crystal, space group, system, functional, result, lab value
SnGe2Te6, C2/c, -, HSE12, "calculated direct gap Eg,dir 1.544 eV", -
tetragonal YNbO4, -, -, HSE, "calculated direct gap Eg,dir 5.633 eV; optical transition energy (median) 9.854 eV", YNbO4 (C2/c): optical gap 4.3 eV (luminescence excitation spectrum)
KScO2, P63/mmc, on the lattice of RbScO2, HSE, "calculated direct gap Eg,dir 5.369 eV", -
Na2WO4, I-42m, -, rMGGAC, "calculated direct gap Eg,dir 5.778 eV", -
BeTe, F-43m, -, r2SCANh, "calculated direct gap Eg,dir 4.583 eV", smallest direct gap 4.1 eV (298 K)
Ag2HgGeSe2Te2, Fmm2, "(110) facet, 9.2 Å thin film", HSE, "calculated direct gap Eg,dir 1.680 eV", -
CaLuNO, Pmma, -, DD-RSH-CAM, "calculated direct gap Eg,dir 3.225 eV", -
zincblende MgTe, -, "+1.6% (001) biaxial strain, out-of-plane dimension fixed", vdW-DF-cx, "calculated direct gap Eg,dir 2.289 eV", "unstrained MgTe (zincblende, F-43m): band gap 3.4 eV (direct, low temperature)"
In2AlAs3, P63mc, -, evGW0@r2SCAN, "calculated direct gap Eg,dir 1.108 eV", -
CaSiBr6, R-3, -, GGA-PBEsol, "calculated direct gap Eg,dir 2.045 eV", -
In2AlGaSe4, P1, -, HSE, "calculated direct gap Eg,dir 1.889 eV", -
Ga2STe2, I41md, -, GGA-PBEsol, "calculated direct gap Eg,dir 0.960 eV", -
CS2, Cmce, -, r2SCAN+rVV10, "calculated direct gap Eg,dir 3.165 eV", -
LiAlTi2O6, Pmm2, -, revTPSS, "calculated direct gap Eg,dir 3.108 eV", -
CdHgC4N4S4, I-4, -, GGA-PBEsol, "calculated direct gap Eg,dir 2.844 eV", band gap 3.27 eV
KAlTe2, P42/m, -, HSE, "calculated direct gap Eg,dir 3.125 eV; relative energy vs. the C2/c polymorph 28.11 meV/atom", -
Hf2TiSiO8, I-4m2, under 9 GPa, DD-r2SCANH, "calculated direct gap Eg,dir 6.704 eV", -
Te2Se, R3m, "+2.4% biaxial strain in the (0001) plane, other dimensions held", M05-2X, "calculated direct gap Eg,dir 2.717 eV", -
BaMgS2O8, R-3, -, GW (G₀W₀@HSE06), "calculated direct gap Eg,dir 9.715 eV", -
fluorite TiO2, Fm-3m, -, HSE, "calculated direct gap Eg,dir 3.332 eV", "TiO2 (anatase, I41/amd): smallest direct gap 3.5 eV"
GaAlNAs, Cc, with the lattice vectors of GaAlNP, HSE, "calculated direct gap Eg,dir 2.214 eV", -
C6H8N2O2, P21/c, (010) plane strained biaxially by +2%, r2SCAN+D4, "calculated direct gap Eg,dir 2.629 eV", -
Li2HfCl6, R-3, "sheet, 2-layer", HISS, "calculated direct gap Eg,dir 6.449 eV", -
MoW2N6, C222, -, HLE16, "calculated direct gap Eg,dir 0.573 eV", -
GaAlSb2, R3m, under 4 GPa, GGA-PBEsol, "calculated direct gap Eg,dir 0.577 eV", -
GaAl2As3, P3m1, (11-20) plane strained biaxially by +0.8%, GW (G₀W₀@PBEsol), "calculated direct gap Eg,dir 1.757 eV", -
Cd2Zn3S2Te3, R3m, under 0.5 GPa, HSE, "calculated direct gap Eg,dir 0.954 eV", -
CdHgTe2, R3m, -, HLE17, "calculated direct gap Eg,dir 0.337 eV", -
Ca2ScAgO4, P4/mmm, -, TASK, "calculated direct gap Eg,dir 3.388 eV", -
AlInWO6, P312, (10-10) plane strained biaxially by +2%, HSE, "calculated direct gap Eg,dir 3.814 eV", -
BaCdSe2, P63/mmc, -, SG4, "calculated direct gap Eg,dir 1.028 eV", -
HfGeN2O, Cc, (001) plane strained biaxially by -1%, GW (G₀W₀@r2SCAN), "calculated direct gap Eg,dir 4.927 eV", -